We ran r²SCAN+rVV10 on YLa5O6Te3 [Imm2] and found that its G is 38 GPa and its tensile modulus is 98 GPa.
We ran r2SCAN meta-GGA on Ru2InO6 [P-3m1] and found that its elastic stiffness constant C11 is 323 GPa, its elastic stiffness constant C12 is 127 GPa, its elastic stiffness constant C13 is 84.6 GPa, its elastic stiffness constant C33 is 147 GPa, its elastic stiffness constant C44 is 57.5 GPa and its elastic stiffness constant C14 is -3.7 GPa.
When P63/mmc MoS2(0001) on Cm ScAl3N4(010) [wurtzite (11-20)] is calculated with r²SCAN+rVV10 with HSE06 band edges, the VBO (film − the substrate) is 0.562 eV and the CBO (film − the substrate) is -3.03 eV.
We ran r²SCAN+U on the (110) surface of K2NaNiF6 [I4/mmm] (ending in half a plane of K over F, from the bulk band edges) and found that its surface ionisation energy is 5.52 eV.
We ran r²SCAN+U+rVV10 on lepidocrocite (FeO2H) [Cmc21] and found that its B/G is 1.96, its longitudinal sound velocity v_L is 6.50 km/s, its transverse wave speed c_T is 3.58 km/s, its average acoustic velocity is 3.99 km/s, its θ_D is 567 K and its κ_min is 1.7 W/mK.
When Bi4HfSc3 [Cmmm] is calculated with r²SCAN+rVV10, the mean Bader basin volume V_Bader of Sc is 12.7 Å3, the mean Bader basin volume V_Bader of Hf is 17.1 Å3 and the mean Bader basin volume V_Bader of Bi is 39.1 Å3.
When O on N's site in Ca2NF [Fd-3m] (in the growth that favours it most) is calculated with r²SCAN with HSE06 band edges (remark: further charges may be stable), the formation energy at the VBM for charge state +1 is -1.89 eV, the formation energy at the VBM for charge state 0 is 0.37 eV and the formation energy at the VBM for charge state -1 is 2.61 eV.
We ran r2SCAN meta-GGA on GaCo2Fe8(40-3) surface [C2/m] and found that its γ_surf is 2.41 J/m^2.
We ran OFR2 on AlNi2Nb [P4/mmm] (remark: doubtful) and found that its Fermi velocity averaged over the Fermi surface is 4.358 10⁵ m/s.
We ran r²SCAN+rVV10 with HSE06 band edges on a Cu2SnTe3 (010) (Imm2) contact on RbCaF3 (110) (Pm-3m), coincidence cell 4 (remark: this method failed a lab check: a barrier's change between two metals on one substrate) and found that its Schottky barrier to the conduction band is 3.40 eV and its Schottky barrier to the valence band is 5.32 eV.
When Bi2SeO10Te2 [C2/c] is calculated with r2SCAN meta-GGA, the vibrational free energy at 50 K is 61 meV/atom, the vibrational free energy at 100 K is 58 meV/atom, the vibrational free energy at 200 K is 43 meV/atom, the vibrational free energy at 298 K is 20 meV/atom, the vibrational free energy at 600 K is -86 meV/atom and the vibrational free energy at 1000 K is -283 meV/atom.
We ran r²SCAN+rVV10 on CdAg2GeTe3Se [Cm] and found that its silver phonon band centre is 80 cm-1, its cadmium phonon band centre is 88 cm-1, its germanium phonon band centre is 178 cm-1, its tellurium phonon band centre is 108 cm-1 and its selenium phonon band centre is 145 cm-1.
We ran r2SCAN meta-GGA on RhRuMnZr [F-43m] and found that its L* is 78, its CIELAB a* is 3, its colour coordinate b* is -2 and its C* (CIELAB color) is 3.
When S substituting for As in Cs3As [P63cm] (1 in 6) is calculated with r2SCAN meta-GGA, the lattice parameter along the a axis is 10.87 Å, the c is 11.24 Å, the mean distance between the dopant and its 11 nearest neighbours is 3.919 Å and the ΔV/V (per-atom volumes) is 0.224 %.
We ran r²SCAN+rVV10 on Sn (100) (I41/amd) grown on GeTe (110) (Fm-3m) and found that its minimum interfacial distance is 2.88 Å and its interfacial dipole shift is -0.47 eV.
When Sn2Ba3As4 [P21/c] is calculated with r²SCAN+rVV10, the occupied As 4s band centre relative to the VBM is -9.80 eV, the As 4p orbital occupancy per atom is 4.4 and the occupied As 4p band centre relative to the VBM is -1.57 eV.
When defect chalcopyrite Al2CdSe4 [I-4] is calculated with derived from AMSET without the carriers' screening of phonons (r²SCAN's bands fitted to HSE06's, with spin-orbit coupling), and from the phonons' Boltzmann equation (r²SCAN+rVV10), the peak p-type ZT at 600 K with the lattice thermal conductivity scaled from 300 K is 0.179.
We ran r2SCAN meta-GGA on Ga3CuLa2 [P-6m2] and found that its Fermi-level density of states is 0.74 per eV per atom.
We ran r²SCAN with spin–orbit coupling on HgKAs [P63/mmc] (remark: The undoped crystal's own electrons and holes change the coefficient by 10 μV/K or more up to 10²⁰ per cm³ at 300 K, up to 10²⁰ at 600 K and up to 10²⁰ at 900 K, and the second set's often at heavier doping and lower temperature too. Those values, of which some even have their sign reversed, hang on the gap, and on giving electrons and holes the same relaxation time. r2SCAN usually makes a gap too narrow) and found that its intrinsic a-axis thermopower at room temperature is -77 μV K⁻¹, its intrinsic a-axis thermopower at 600 K is -80 μV K⁻¹, its intrinsic a-axis thermopower at 900 K is -75 μV K⁻¹, its Seebeck coefficient S_c of the undoped material at room temperature is 26 μV K⁻¹, its Seebeck coefficient S_c of the undoped material at 600 K is 32 μV K⁻¹ and its Seebeck coefficient S_c of the undoped material at 900 K is 58 μV K⁻¹.
We ran r²SCAN+rVV10 on the (113) surface of MnRh4In3 [P4/mmm] and found that its γ_surf is 2.05 J/m^2.
We ran r²SCAN+rVV10 on RbRe3Br10 [C2/m] and found that its B/G is 2.54, its longitudinal sound velocity v_L is 2.07 km/s, its transverse wave speed c_T is 1.05 km/s, its average acoustic velocity is 1.18 km/s, its θ_D is 114 K and its κ_min is 0.25 W/mK.
When Re2O7 [P212121] is calculated with BEEF-vdW, the computed direct gap E_g^dir is 2.86 eV.
We ran r2SCAN meta-GGA on amorphous SiO2/largely crystalline HfO2 with an oxide layer of 50% Lu and 50% P (remark: a learned potential made the glass) and found that its Vth change is -0.295 V, its added thickness is 3.153 Å and its relative energy per cation (crystalline oxide = 0) is -0.508 eV.
We ran r²SCAN+D4 on Zn3Cd2S2Se3 [R3m] and found that its softest optical mode frequency at q = 0 (negative if unstable) is 28.76 cm-1.
We ran r²SCAN+rVV10 on OsK2Br6 [C2/m] and found that its atomic volume is 29.6 Å3/atom. When OsK2Br6 (Fm-3m) is measured, the volume is 30.35 Å³/atom (diffraction).
We ran HSE06 hybrid DFT on F on Se's site in β-GeSe2 [P21/c] (site 4e at 0.23 0.12 0.9) (remark: further charges may be stable) and found that its (1+/1-) charge transition level above the VBM is 1.34 eV and its (1+/1-) charge transition level below the CBM is 1.17 eV.
When IrRb2BrCl5 [I4mm] is calculated with r²SCAN+rVV10, the main component V_zz of the EFG tensor at Rb is -0.22 ×10²¹ V/m², the η_Q(Rb) is 0.55, the modulus of the rubidium nuclear quadrupole coupling e²Qq/h is 0.712 MHz, the Rb NQR frequency ν_NQR (highest line) is 0.374 MHz, the main component V_zz of the EFG tensor at Br is 42.6 ×10²¹ V/m² and the η_Q(Br) is 0.00.
When GaGeTe [R-3m] is calculated with r²SCAN with spin–orbit coupling (remark: The undoped crystal's own electrons and holes change the coefficient by 10 μV/K or more up to 10¹⁸ per cm³ at 600 K and up to 10¹⁹ at 900 K, and the second set's often at heavier doping and lower temperature too. Those values, of which some even have their sign reversed, hang on the gap, and on giving electrons and holes the same relaxation time. r2SCAN usually makes a gap too narrow. HSE06 gives these bands a gap of 0.80 eV), the thermoelectric power of the undoped crystal at room temperature is -52 μV K⁻¹, the thermoelectric power of the undoped crystal at 600 K is -93 μV K⁻¹ and the thermoelectric power of the undoped crystal at 900 K is -102 μV K⁻¹.
When NbPtMgO6 [P42nm] is calculated with r2SCAN meta-GGA, the resistivity–mean free path product along the worst axis is 78.4 ×10⁻¹⁶ Ω m² and the spin polarization P of the electric current is -98 %.
We ran r2SCAN meta-GGA on D024 HfPt3 [P63/mmc] and found that its vibrational free energy at 50 K is 22 meV/atom, its vibrational free energy at 100 K is 17 meV/atom, its vibrational free energy at 200 K is -7 meV/atom, its vibrational free energy at 298 K is -43 meV/atom, its vibrational free energy at 600 K is -197 meV/atom and its vibrational free energy at 1000 K is -461 meV/atom.
When Co2MnSi (211) (Fm-3m) grown on MgBr2 (0001) (P-3m1), coincidence cell 2 is calculated with r²SCAN+rVV10, the minimum interfacial distance is 3.07 Å and the interfacial dipole shift is 0.825 eV.
When MgSrBaSe3 [Pnma] is calculated with r²SCAN+rVV10, the computed energy band gap is 2.56 eV.